Task: estimate the PET-OMAD-S (machine-learned potential) result for TaNbAg2 in P4/mmm.
Answer: formation energy per atom 0.3 eV per atom

Task: estimate the PBEsol result for La4Ac2B2N7 in C2/m.
Answer: mass density 7.87 g/cm³ and N(EF) 0.09 per eV per atom

Task: estimate the r²SCAN+rVV10 result for Sn2(PO4)(OH) in P1.
Answer: net magnetic moment μ 0.0 μB/atom

Q: What does r2SCAN give for FeSn2S5 in C222_1?
A: The mass density is 3.76 g/cm³, the ΔE vs. competing phases is 78 meV/atom and the cohesive energy per atom is 3.67 eV per atom.

Q: What does r2SCAN give for a 2D form of ZrSnS2Se2 in Pm (2 layers)?
A: The mean density of states in a window of roughly ±0.2 eV centred on EF is 0.115 states/eV per atom.

Task: estimate the r²SCAN+rVV10 result for Cs2SrSnBr6 in I4/m.
Answer: formation energy per atom -1.8 eV per atom

Q: What does r2SCAN give for Pd2AgCd in Fm-3m?
A: The bulk elastic modulus is 133 GPa.

Q: What does PBE force theorem give for Mn4F15 in C2 (transition: Curie)?
A: The paramagnetic Curie temperature θp (force theorem) is 162 K.

Q: What does r2SCAN give for lithium aluminum disulfide in Pmc2_1?
A: The mass density is 2.06 g/cm³ and the ΔE vs. competing phases is 10 meV/atom.

Task: estimate the r²SCAN+rVV10 result for tungsten(VI) chloride in R3m.
Answer: average volume per atom 32 Å^3/atom
Experiment gives WCl6 (R-3) a volume of 25.50 Å³/atom (diffraction).

Q: What does r²SCAN+rVV10 give for KBaPo3 in Cmcm?
A: The mass density is 6.05 g/cm³, the ΔE vs. competing phases is 111 meV/atom, the cohesive energy per atom is 3.11 eV per atom and the N(EF) is 0.30 per eV per atom.

Task: estimate the r²SCAN+rVV10 result for Pd2HgSb2 in P6_3/mmc.
Answer: mass density 10.13 g/cm³, ΔE vs. competing phases 111 meV/atom, cohesive energy per atom 3.28 eV per atom and N(EF) 0.36 per eV per atom

Task: estimate the PET-OMAD-S (machine-learned potential) result for potassium lanthanum sulfide in R-3m (+4.5% biaxial strain in the (0001) plane).
Answer: wavenumber of the lowest-lying optical phonon at the Brillouin zone centre (negative if imaginary) 71.64 cm-1, lattice thermal conductivity at 300 K, averaged over x, y and z 1.298 W/m·K, κ_lat ⊥ c at 300 K 1.426 W/m·K, lattice thermal conductivity κL along c at 300 K 1.042 W/m·K and average κL at 300 K (isotopically pure) 1.300 W/m·K

Task: estimate the r²SCAN+rVV10 result for β-zirconium(II) iodide.
Answer: calculated minimum direct band gap 0.40 eV
Experiment gives it a band gap of 0.1 eV (β (WTe2 type), approximate, electrical).

Q: What does r2SCAN give for K2SnTe5 in I4/mcm?
A: The formation energy per atom is -0.5 eV per atom.

Task: estimate the PBEsol result for Li5NiCuSi2 in P3m1.
Answer: average volume per atom 13 Å^3/atom

Task: estimate the VASP (PBE+U) result for As-doped GaN.
Answer: defect level above the VBM 0.2697 eV, PL energy 2.80 eV and radiative capture coefficient for electrons 7.06 10⁻¹³ cm³/s

Q: What does r2SCAN give for Mg2InO2(BO3) in Pbam?
A: The net magnetic moment μ is 0.0 μB/atom.

Q: What does HSE06 give for antifluorite dipotassium monoxide?
A: The calculated minimum direct band gap is 3.58 eV, the mass density is 2.39 g/cm³ and the ΔE vs. competing phases is -139 meV/atom.
Experiment gives K2O (Fm-3m) a density of 2.33 g/cm³ (298 K).

Q: What does r2SCAN give for Cs2OsCdH6 in Fm-3m?
A: The largest atomic magnetic moment is 0.79 μB, the μ_0M_s is 0.00 T, the unsigned degree of spin polarisation at EF is 0.0 % and the E(lowest non-FM order) − E(FM) is -82 meV per magnetic atom.

Q: What does r²SCAN+rVV10 give for davemaoite (monocalcium silicate) in Pm-3m?
A: The net magnetic moment μ is 0.0 μB/atom.

Q: What does PBEsol give for CuAl4 in Immm?
A: The average volume per atom is 15 Å^3/atom.

Q: What does HSE06 give for Mg2ZnTeO6 in R3?
A: The average volume per atom is 11 Å^3/atom.

Task: estimate the PBEsol result for Al3N2P in P3m1 (on the lattice of Ga3N2P) (remark: doubtful).
Answer: resistivity ρ at 300 K 49 micro-ohm cm